r2SCAN gives VFeAl in I4mm a volume of 12.8 Å³ per atom.
PBEsol predicts that PbTiH4 in #166 has a volume of 10.6 Å³ per atom.
r2SCAN+rVV10 predicts that Cs2USbS6 in #166 has a volume of 28.9 Å³ per atom.
AM05 predicts that WMoSn in I4/mmm (at 1.5 GPa) has a volume of 18.1 Å³ per atom.
r2SCAN predicts that BeP2 in I41/amd has a volume of 15.7 Å³ per atom.
PBEsol gives Sc2TiAlC in P4/mmm a volume of 16.5 Å³ per atom.
Experimentally, CsHoCdTe3 (Cmcm) has a volume of 36.72 Å³/atom (293 K, diffraction). r2SCAN+rVV10 gives CsHoCdTe3 in Cmcm a volume of 36.6 Å³ per atom.
LDA gives Cd4BeSe5 in #82 a volume of 24.5 Å³ per atom.
r2SCAN predicts that AuGe2BO6 in #2 has a volume of 11.2 Å³ per atom.
r2SCAN predicts that BaRuTeO6 in #149 has a volume of 15.4 Å³ per atom.
r2SCAN+rVV10 gives Ba2HgS3 in #62 a volume of 27.9 Å³ per atom.
HSE06 gives Hf2TiO6 in #60 a volume of 11.4 Å³ per atom.
r2SCAN gives BaSc2Te4 in #62 a volume of 32.4 Å³ per atom.
PBEsol predicts that TaVN2 in P321 has a volume of 10.2 Å³ per atom.
HSE06 gives K2Sb4O11 in #12 a volume of 15.6 Å³ per atom.
r2SCAN+rVV10 predicts that C14H10O5 in #2 has a volume of 9.3 Å³ per atom.
r2SCAN+rVV10 predicts that CaLaI5 in Cmcm has a volume of 40.9 Å³ per atom.
When CuCdVO4 (Cmcm) is measured, the volume is 12.72 Å³/atom (diffraction). PET-MAD-S 1.6 (machine-learned potential) predicts that CuCdVO4 in #63 has a volume of 12.5 Å³ per atom.
HSE06 predicts that K2ThCu2S4 in #12 (pressure: 4.5 GPa) has a volume of 21.4 Å³ per atom.
MS-PBEl predicts that HfTiMnNi in #99 has a volume of 14.3 Å³ per atom.
PBEsol gives MgYAuGa in #216 a volume of 19.8 Å³ per atom.
r2SCAN+U predicts that Fe2VO5 in #36 has a volume of 11.2 Å³ per atom.
r2SCAN gives Tm6TeO12 in #148 a volume of 12.9 Å³ per atom.
r2SCAN predicts that KCuHfS3 in #63 has a volume of 21.3 Å³ per atom.